GGA-PBEsol gives Y5Ti3N8 [R-3m] a ρ(300 K) for 8 nm × 8 nm wire of 45.3 micro-ohm cm. r²SCAN predicts that a film of TaIr on β-Ga2O3(010) has an areal energy density of the interface of 1.33 J/m2. r²SCAN predicts that Rh3Sr2Zn [R-3m, no. 166] has an imaginary part of the interband dielectric function at 3 eV of 11 and an imaginary part of the interband dielectric function at 5 eV of 6.5. r²SCAN predicts that O13P4Pb3 [P-1, no. 2] (remark: without LO-TO splitting) has an ω_max(Γ) of 1210 cm⁻¹. GGA-PBEsol gives K2NaVO8 [I-42m] (remark: doubtful) a direction-averaged optical dielectric constant of 3.034 and a mean long-wavelength refractive index of 1.742. r²SCAN predicts that BrF2Na [R-3m, no. 166] has a median ħω of optical transitions of 8.543 eV. r2SCAN with HSE06 band edges gives B vacancy in Ra2B5O9I [Pnn2] (site 4c at 0.26 0.99 0.13, in the growth that favours it most) (remark: further charges may be stable) a formation energy E_f of the defect with charge +3 for a Fermi level at the top of the valence band of 4.54 eV, a formation energy E_f of the defect with charge +2 for a Fermi level at the top of the valence band of 3.88 eV, a formation energy E_f of the defect with charge +1 for a Fermi level at the top of the valence band of 4.49 eV, a formation energy E_f of the defect with charge 0 for a Fermi level at the top of the valence band of 6.08 eV, a formation energy E_f of the defect with charge -1 for a Fermi level at the top of the valence band of 7.83 eV and a formation energy E_f of the defect with charge -2 for a Fermi level at the top of the valence band of 10.88 eV. r²SCAN predicts that HfNbTi4 [P21/m, no. 11] has a principal component of the electric field gradient at the hafnium site of -6.00 ×10²¹ V/m², an electric field gradient asymmetry η at the hafnium nucleus of 0.18, a magnitude of CQ(Hf) of 489 MHz, a Hf NQR frequency ν_NQR (highest line) of 104 MHz, a principal component of the electric field gradient at the niobium site of 4.95 ×10²¹ V/m² and an electric field gradient asymmetry η at the niobium nucleus of 0.35. r²SCAN predicts that the (100) surface plane of O8SiSn6 [F-43m, no. 216] (top layer half a plane of Sn, then 2 O) has a γ_surf of 0.73 J/m2. r2SCAN+rVV10 gives Br5LiSrTl2 [Cmc21, no. 36] an average Bader volume of Li of 3.9 Å³, an average Bader volume of Tl of 31.3 Å³, an average Bader volume of Sr of 19.3 Å³ and an average Bader volume of Br of 39.5 Å³. r²SCAN gives Nb2O6SrTa2 [P4/mmm, no. 123] an imaginary part of the interband dielectric function at 0.5 eV of 5.5, an imaginary part of the interband dielectric function at 0.75 eV of 5.5, an imaginary part of the interband dielectric function at 1 eV of 4.4, an imaginary part of the interband dielectric function at 1.25 eV of 7.2, an imaginary part of the interband dielectric function at 1.5 eV of 8.0 and an imaginary part of the interband dielectric function at 2 eV of 7.9. r²SCAN gives Ba2Mg5Si3 [P4mm, no. 99] a volume of 25.5 Å³ per atom. r²SCAN gives Cs3EuF7 [Cm, no. 8] an occupation n_5p per Cs atom of 5.9, an occupied Cs 5p band centre relative to the VBM of -4.82 eV, an occupation n_5d per Eu atom of 1.1, an occupied Eu 5d band centre relative to the VBM of -2.01 eV, an occupation n_4f per Eu atom of 5.9 and an occupied Eu 4f band centre relative to the VBM of -1.62 eV. r2SCAN+rVV10 with HSE06 band edges gives P21/c La2Si2O7(011) on R3m BaTiO3(11-20) a barrier height for holes going from La2Si2O7 to BaTiO3 of -0.693 eV and a barrier height for electrons going from BaTiO3 to La2Si2O7 of 2.59 eV. r2SCAN+U gives RbCe2Br8 [P-1] a calculated band-gap energy of 0.00 eV. r2SCAN+U predicts that the (11-20) surface plane of BaF6Ni [R-3m, no. 166] (top layer 2 F, then BaNiF2, from the bulk band edges) has a surface electron affinity (EA) of 7.02 eV. r2SCAN+U gives YFeW2O8 [P-1] (at 600 K) a cubic anharmonic force as a percentage of the harmonic force at classical thermal displacements of 21, a 100 × τ_4ph⁻¹/τ_total⁻¹ for heat-carrying modes of 12 and a coherence contribution to lattice thermal conductivity in percent of 38. HSE gives a C substitutional on N complexed with a F interstitial (C_{N}–F_{i}) in wurtzite GaN (remark: C_N–F_i(+1) can rearrange into a lower defect; the host may rearrange around C_N–F_i(+1); C_N–F_i can rearrange into a lower defect) a transition level ε(1+/0) measured from the VBM of 0.82 eV and a transition level ε(1+/0) measured down from the CBM of 2.38 eV. r2SCAN+rVV10 predicts that C7H8N2O4S [P-1, no. 2] has a C45 of 0.6 GPa, a C46 of 2.3 GPa and a C56 of 0.6 GPa. r²SCAN gives AlBCaO4 [Ccc2, no. 37] a first-neighbor distance r(B–O) of 1.36 Å, a first-neighbor distance r(Al–O) of 1.73 Å and a first-neighbor distance r(Ca–O) of 2.33 Å. r²SCAN gives Ti6GaAl [P-6m2] an imaginary part of the interband dielectric function at 3 eV of 16 and an imaginary part of the interband dielectric function at 5 eV of 7.0. GGA-PBEsol predicts that ZnGa2Te2Se2 [C2] (remark: doubtful) has a direction-averaged optical dielectric constant of 9.658 and a mean long-wavelength refractive index of 3.108. r²SCAN predicts that LaOSb [C2/m, no. 12] has a magnetic moment per atom of 0.00 μ_B/atom. r2SCAN+SOC gives Cu2B2SeS3 [C2] a 900 K conductivity-to-relaxation-time ratio (undoped) of 9.1e-05 ×10¹⁸ per Ω m s. r²SCAN predicts that GeRh2SiY [I4mm, no. 107] has a plasma frequency of 4.2 eV, an rms Fermi velocity of 0.47 ×10⁶ m/s, a spin-summed density of states at the Fermi energy of 0.51 per eV per atom, a λ of 0.38, a transport e-ph coupling strength (λtr) of 0.39 and a phonon energy ħω where cumulative λtr(ω) reaches λtr/2 of 17 meV. r2SCAN+rVV10 gives BiGaIn3 [P21/m, no. 11] a calculated fundamental gap including spin–orbit effects of 0.00 eV. r²SCAN gives AlMn5Pt6 [Cmmm, no. 65] an occupation n_3d per Mn atom of 5.5, an occupied Mn 3d band center relative to the Fermi level of -3.11 eV, an occupation n_5d per Pt atom of 9.1, an occupied Pt 5d band center relative to the Fermi level of -3.77 eV, an occupation n_3p per Al atom of 2.4 and an occupied Al 3p band center relative to the Fermi level of -4.60 eV. GGA-PBEsol predicts that an Ag substitutional on Cr (Ag_{Cr}) in Cr3Si [Pm-3n, no. 223] (1 in 24) has an electronic DOS in a window of about ±0.4 eV centered on the Fermi energy of 0.755 states/eV per atom. r2SCAN with HSE06 band edges predicts that a native N interstitial (N_{i}) in LiN3Si2 [Cmc21, no. 36] has an E_ZPL (electron capture, initial charge 0) of 3.65 eV, a reorganization energy for electron capture by the q = 0 defect of 1.10 eV, an average phonon energy for electron capture in charge state 0 of 94 meV, a lower bound on the Huang–Rhys factor S for electron capture in charge state 0 of 11.6, a classical electron capture barrier for charge state 0 of 1.49 eV and a luminescence band maximum for radiative capture of an electron by the defect with charge 0 of 2.56 eV. When Ca2Nb2O7 (Pna21) is measured, the volume is 12.72 Å³/atom (diffraction). r²SCAN gives Ca2Nb2O7 [C2/m, no. 12] a volume of 16.0 Å³ per atom. r2SCAN0 predicts that La2S5Zr [Pnma, no. 62] (on the r2SCAN structure) has a calculated smallest direct gap of 2.78 eV. r²SCAN predicts that Cr13Mo3 [Amm2, no. 38] has a formation energy per atom of 0.09 eV/atom.